* CaCo3(CO3)4 (space group P1): r²SCAN+U shifted to the HSE06 gap refractive index in the long-wavelength limit 1.75, optical permittivity ε$_{opt}$ 3.05, refractive index at 589 nm 1.77, birefringence in the long-wavelength limit 0.198, birefringence Δn at 589 nm 0.210, Abbe number 47
* AlCu$_2$La (space group R$\bar{3}$m, No. 166): r²SCAN modulus of the copper nuclear quadrupole coupling e²Qq/h 36.8 MHz, highest Cu NQR frequency 18.4 MHz, electric field gradient (EFG) V$_{zz}$ at aluminum nuclei 1.87 ×10²¹ V/m², asymmetry parameter η of the Al EFG tensor 0.00, modulus of the aluminum nuclear quadrupole coupling e²Qq/h 6.62 MHz, highest Al NQR frequency 1.99 MHz
* Au$_4$Cr (space group I4/m, No. 87): r²SCAN (remark: not the ground state) wavenumber of the lowest-lying optical phonon at the Brillouin zone centre (negative if imaginary) 65.76 1/cm
* bixbyite In$_2$O$_3$ (space group Ia$\bar{3}$, No. 206), molybdenum–tin defect pair ($\mathrm{Mo_{In}}$–$\mathrm{Sn_{In}}$): PBE0 E(3+/4+) - E$_{VBM}$ 1.64 eV, E(2+/3+) - E$_{VBM}$ 2.41 eV
* AlSn$_2$Zr$_6$ (space group P$\bar{6}$2m, No. 189): r²SCAN interband ε$_2$ at 0.5 eV 40, interband ε$_2$ at 0.75 eV 24, interband ε$_2$ at 1 eV 20, interband ε$_2$ at 1.25 eV 33, interband ε$_2$ at 1.5 eV 34, interband ε$_2$ at 2 eV 15
* SnTi$_3$ (space group Pm$\bar{3}$m, No. 221), +1% axial strain in the [111] direction: r²SCAN wavenumber of the lowest-lying optical phonon at the Brillouin zone centre (negative if imaginary) 158.4 1/cm
* n = 2 Ruddlesden–Popper O$_7$Sr$_3$Ti$_2$: HSE06 optical permittivity ε$_{opt}$ 4.50, optical index n 2.12, birefringence magnitude 0.026, sub-bandgap reflectance 0.129, electronic polarizability α$_e$ 19.9 Å³ per formula unit; vs measured: electronic permittivity 4.7 (powder, infrared reflectivity fit)
* O$_5$Os$_2$ (space group C2/m, No. 12): MACE-MPA-0 (machine-learned potential) wavenumber of the lowest-lying optical phonon at the Brillouin zone centre (negative if imaginary) 113.1 1/cm
* MoWO5 (space group I4mm): PBEsol wavenumber of the lowest-lying optical phonon at the Brillouin zone centre (negative if imaginary) 53.74 1/cm
* Cd$_3$O$_4$Zn (space group Pmn2$_1$, No. 31): r²SCAN + SOC (remark: The undoped crystal's own electrons and holes change the coefficient by 10 μV/K or more up to 10¹⁸ per cm³ at 300 K, up to 10¹⁹ at 600 K and up to 10²⁰ at 900 K, and the second set's often at heavier doping and lower temperature too. Those values, of which some even have their sign reversed, hang on the gap, and on giving electrons and holes the same relaxation time. r2SCAN usually makes a gap too narrow. HSE06 gives these bands a gap of 1.29 eV) σ$_c$/τ (undoped, 300 K) 0.011 ×10¹⁸ per Ω m s, σ$_c$/τ (undoped, 600 K) 0.37 ×10¹⁸ per Ω m s, σ$_c$/τ (undoped, 900 K) 1.4 ×10¹⁸ per Ω m s
* Ni$_3$Pt$_7$ (space group C2/m, No. 12): HSE06 calculated electronic band gap 0.00 eV
* NTa$_3$Zr$_3$ (space group Fd$\bar{3}$m, No. 227): r²SCAN, with faces that a learned potential relaxed and DFT didn't 5 nm particle formation energy from slabs optimized with a machine learning potential rather than DFT -0.195 eV per atom
* Mg2HfZn9 (space group R-3m): r²SCAN λ at the reflectance dip 620 nm, reflectance at the dip minimum 57 %
* Ca3LaNi2Co2N4 (space group Cmm2), double counting: fixed, bands: r2scan, kelvin: 600: r²SCAN+DMFT at 600 K with a fixed double counting DMFT magnetic-ion character of the band-edge states (lesser of the two edge values, 0 if there is no gap or a broad band defines it) 0.00 %
* C$_8$H$_{10}$Br$_2$Cl$_4$N$_6$O$_2$Pd (space group P$\bar{1}$, No. 2): r²SCAN+rVV10 shifted to the HSE06 gap direct absorption edge (α = 1 μm⁻¹) 3.45 eV, calculated absorption onset relative to the band gap 0.10 eV, direct absorption edge (α = 10 μm⁻¹) 4.37 eV, linear absorption coefficient (direct transitions, 589 nm) 0.00 per μm, limiting efficiency of a 0.5-micrometre-thick solar cell based on the direct absorption spectrum 1.3 %
* CaPdP (space group Pmc21): r²SCAN shear elastic modulus 44.8 GPa, elastic modulus (E) 115 GPa, Poisson's ratio 0.28, mass density 4.96 g/cm^3, bulk modulus 85.8 GPa, A^U 1.0